Simulation summary

DFT (r2SCAN) gives β-BaZn2As2 in I4/mmm, #139 an onset of interband transitions of 0.62 eV, a total solar absorptance of an opaque surface of 63 %, a fraction of daylight transmitted by a 10-nm-thick film of 40 %, an energy width ΔE of the hyperbolic window of 0.00 eV and a ⟨ε2^inter⟩ (800–2500 nm) of 1.4. r2SCAN-L predicts that tetragonal Cd4CoCu3 in P4/mmm, #123 has a density of states within about 0.4 eV of the Fermi energy of 0.354 states/eV per atom, a spin polarization near EF of -20.15 % and a largest atomic spin magnetic moment of 1.470 μ_B. r2SCAN+rVV10 gives C13H14N2O3S in P-1 an average Bader volume of C of 9.2 Å³, an average Bader volume of H of 5.5 Å³, an average Bader volume of O of 15.4 Å³, an average Bader volume of N of 12.8 Å³ and an average Bader volume of S of 31.0 Å³. DFT (PBEsol) gives rhombohedral Hf2Mg2C in R-3m, #166 (remark: doubtful: the cell is unstable against strain in DFT) an elastic tensor component C11 of 147.4 GPa, an elastic tensor component C12 of 86.35 GPa, an elastic tensor component C13 of 22.94 GPa, an elastic tensor component C33 of 151.8 GPa and an elastic tensor component C44 of -288.4 GPa. DFT (r2SCAN) predicts that CaCoIrB2 in I-4m2 has a small-sphere absorption in water over the 400–700 nm range of 17 μm²/μm³ and a small-sphere absorption in water over the 700–1350 nm range of 9.0 μm²/μm³. DFT (r2SCAN) predicts that orthorhombic GdPd2Au3 in Imm2, #44 has a mean atomic volume of 18.6 Å³ per atom. DFT (r2SCAN) gives tetragonal ZrO2 an average Bader volume of Zr of 9.9 Å³ and an average Bader volume of O of 12.0 Å³. DFT (r2SCAN) predicts that Cs3NaAg2H6 in P-3m1 has an EFG tensor eigenvalue Vzz for Na of -0.018 ×10²¹ V/m², an asymmetry parameter of the electric field gradient at Na of 0.00, a magnitude of the Na quadrupole coupling constant of 0.045 MHz, a highest zero-field quadrupole resonance frequency of the Na nuclei of 0.022 MHz, an EFG tensor eigenvalue Vzz for Ag of 35.0 ×10²¹ V/m² and an asymmetry parameter of the electric field gradient at Ag of 0.00. DFT (r2SCAN) gives tetragonal AgPd2F6 in P42/mnm, #136 a linear pressure coefficient of Eg of -22.4 meV/GPa, a calculated hydrostatic deformation potential of the gap (dE_g/dlnV) of 1.96 eV, a calculated volume deformation potential of the minimum direct band gap of 0.88 eV, a volume dependence of the magnetic moment, ∂ln m/∂ln V of -0.06 and a bulk modulus B of 87.8 GPa. DFT (r2SCAN) predicts that substitutional C on the Al site complexed with substitutional Cl on the O site in α-Al2O3 in R-3c, #167 (remark: C_Al–Cl_O can rearrange into a lower defect) has a metastable acceptor ionization energy (−1/0) of 4.57 eV. DFT (r2SCAN) predicts that orthorhombic Mg2GaTaN4 in Pmn21, #31 (T = 300 K) has a lattice contribution to the thermal conductivity of 48 W/(m K), a κ_lat without phonon-isotope scattering of 50 W/(m K), a κph with boundary scattering for 100 nm grains of 16 W/(m K), a lattice thermal diffusivity of 21 mm²/s, a CV of 2.34 MJ/(m³ K) and a heat-capacity-weighted relative anharmonic linewidth (% of phonon frequency) of 0.53. DFT (r2SCAN) gives SrZrO3 in Pnma a mean atomic volume of 13.9 Å³ per atom. When it is measured, the volume is 13.79 Å³/atom (diffraction). DFT (r2SCAN) gives a dilute Cr dopant in tau-phase U2Co21B6 (remark: it replaces Co) a ΔH_sol at saturation of 0.42 eV, a ΔV on adding the solute of 3.3 Å³ per solute atom and a μ_solute of 2.8 μ_B. hybrid DFT (HSE06) predicts that monoclinic CdZn3Hg2S5Se in Cm, #8 (ε_biax = +2.4% in the (001) plane) has a longest Hg–neighbour distance in the first coordination sphere of 2.644 Å and a strain perpendicular to the (001) plane of -1.841 %. MACE-MPA-0 (machine-learned potential) gives a (010)-oriented surface of monoclinic In3Al2PSb4 in Cm, #8 (t_film = 8.8 Å) a surface energy of 0.39 J/m². DFT (r2SCAN) predicts that hexagonal NbRh2 in P63/mmc, #194 (lattice parameters set to NbCo2 values) has an average nearest-neighbor distance ⟨dNN⟩ of 2.507 Å and an average Rh-site bond length (6 nearest neighbors) of 2.409 Å.